DFT results

Formula  Space group  System  Functional  Remark  Result  lab value
Co$_5$MnTi$_6$  Immm  -  r²SCAN  -  spontaneous magnetization 0.27 T; DOS spin polarization at E$_F$ 65 %  -
CaPd2F6  C2/c  -  r²SCAN  -  energy offset between the first and second valence bands 0.26 eV  -
GaAlAg$_2$S$_2$Te$_2$  P1  -  PET-MAD-S 1.6 (machine-learned potential)  -  ΔE$_f$ -0.57 eV atom⁻¹  -
AlInBeSiS$_6$  P3$_1$  -  r²SCAN  -  ρ 2.94 g/cm³; cohesive energy 4.15 eV atom⁻¹  -
Al$_{15}$Mg$_2$Sr$_2$  R$\bar{3}$m  -  r²SCAN  -  modulus of elasticity in shear 31.7 GPa; elastic modulus 81.9 GPa; negative ratio of transverse to axial strain 0.29; ρ 2.83 g/cm³; K 65.1 GPa; elastic anisotropy (universal index) 0.28  -
Ho/ZnSe(001) metal-semiconductor junction  -  -  r2SCAN with HSE06 band edges  this method failed a lab check: a barrier's change between two contacts on one III–V crystal; this method failed a lab check: a barrier's change between two nitrides or other such compounds on Si or Ge; 4f levels left out  electron Schottky barrier 0.0916 eV; hole Schottky barrier 2.20 eV  -
SnGeSi$_2$ (1 1 6) surface  I$\bar{4}$2d  -  r²SCAN  may be polar  γ$_{surf}$ 1.13 J/m^2  -
AgInSeS  I212121  -  HSE06 + spin-orbit coupling  -  ratio of electrical conductivity to relaxation time at 900 K without doping 0.0026 ×10¹⁸ per Ω m s  -
Th2PuO6  P-3m1  -  r2SCAN+U  -  hull distance 10 meV/atom; ρ 10.47 g/cm³  -
Fe2O3  Ia-3  at 300 K  r2SCAN+U  -  κ$_{ph}$ 10 W/(m·K); isotopically pure κ$_{ph}$ 10 W/(m·K); κ$_L$ at 100 nm grain size 6.2 W/(m·K); thermal diffusivity of the lattice 3.4 mm²/s; C$_V$/V 3.06 MJ/(m³ K); heat-capacity-weighted anharmonic phonon linewidth as a percentage of frequency 2.2  Fe2O3 (R-3c): thermal conductivity = 11.3 W/(m K) (300 K)
LiNaCO$_3$  P$\bar{6}$  -  r²SCAN  -  ΔE$_f$ -1.95 eV atom⁻¹  -
tetragonal TlSe  -  -  r2SCAN+rVV10  -  hull distance 0.0 meV/atom; cohesive energy 2.90 eV atom⁻¹; ρ 8.32 g/cm³; ΔH$_f$ (incl. SOC) -0.329 eV atom⁻¹  density = 8.2 g/cm³ (tetragonal), formation enthalpy = -61.1 kJ/mol (tetragonal, 298 K)